Simulation summary

As1 Be1 Ge1 P1 (I2$_1$2$_1$2$_1$) was studied in MGGAC, where its calculated direct band gap equals 1.870 eV.
Measurements on CuGaO2 (Pna21) find a band gap of 1.47 eV (powder, diffuse reflectance absorption edge). wurtzite-derived β-CuGaO$_2$ was studied in HSE06, where its calculated energy band gap equals 1.55 eV.